Simulation summary

[r²SCAN+rVV10] (010) TiNb₂ surface (P2₁/m): E_vac − E_F = 4.64 eV
[r²SCAN+rVV10] Ag₂CdSnTe₄ (I4̄2m): F_vib(50 K) = 16 meV atom⁻¹, F_vib(100 K) = 7 meV atom⁻¹, F_vib(200 K) = -26 meV atom⁻¹, F_vib(298 K) = -71 meV atom⁻¹, F_vib(600 K) = -252 meV atom⁻¹, F_vib(1000 K) = -553 meV atom⁻¹
[r²SCAN] V₅Fe₆Zn (Immm): ⟨q_Bader⟩(V) = 0.81 e, ⟨q_Bader⟩(Fe) = -0.64 e, ⟨q_Bader⟩(Zn) = -0.24 e
[r²SCAN + spin-orbit coupling] NbNi₂Pt₈ (C2/m): magnetization due to electron spin = 0.20 T
[r²SCAN+rVV10] C30H48O (P1): formation enthalpy = -0.15 eV per atom
[SevenNet-0 (machine-learned potential)] Ba₃In₂O₆ (I4/mmm): formation enthalpy = -2.19 eV per atom
[r²SCAN+rVV10] amorphous ZnO-MgO-In₂O₃-Ga₂O₃ (molar ratio 53.9:33.7:6.7:5.6) (remark: a learned potential made the glass): Cahill-Watson-Pohl minimum thermal conductivity at T = 300 K = 1.0 W m-1 K-1, glass-limit thermal conductivity from Cahill's formula for T ≫ Θ_D = 1.2 W m-1 K-1, longitudinal wave velocity = 5.63 km/s, transverse speed of sound = 2.82 km/s
[r²SCAN + spin-orbit coupling] RbNaPH (P3m1): hole-band spin splitting = 0.00 meV, spin-splitting energy ΔE (CB) = 0.00 meV
[r²SCAN] YSbF₈ (P2₁/m): Fröhlich α (electrons) = 4.74, polaron binding energy E_pol (electron) = 237 meV, electron polaron mass = 3.2 m_0, valence-band Fröhlich constant = 19.1, average LO phonon energy = 47 meV
[r²SCAN] ZrCu (P21/m): (ρλ)_max (worst transport axis) = 19.9 ×10⁻¹⁶ Ω m²
[r²SCAN] Au₂S (digold sulfide) (Pn3̄m): B_0 = 78 GPa; vs experiment: bulk modulus = 18.6 GPa (cubic cuprite-type, powder, 300 K, diamond-anvil cell synchrotron XRD)
[SevenNet-l3i5 (machine-learned potential)] Sr4Ni3PdIn4 (Pm): average volume per atom = 24.4 Å³/atom
[r²SCAN+rVV10] C₁₄H₇ClN₄O₅ (P1̄): ⟨q_Bader⟩(C) = 0.27 e, ⟨q_Bader⟩(H) = 0.20 e, ⟨q_Bader⟩(O) = -0.62 e, ⟨q_Bader⟩(N) = -0.46 e, ⟨q_Bader⟩(Cl) = -0.17 e
[r²SCAN] 6H-perovskite Ba₃LaRu₂O₉: convex hull distance ΔE_hull = 0.0 meV atom⁻¹, cohesive energy of the solid = 5.67 eV per atom, ρ = 6.40 g/cm3
[r²SCAN+rVV10] Na₃ScU₂Te₆ (C2/m): occupied Te 5s band centre relative to the VBM = -11.19 eV, Te 5p orbital occupancy per atom = 4.7, occupied Te 5p band centre relative to the VBM = -2.80 eV
[r²SCAN] CsRbH4N2 (Pm): lowest zone-center optical phonon frequency (negative if imaginary) = 36.94 1/cm, average ε_∞ = 2.669, n_∞ (orientational average) = 1.634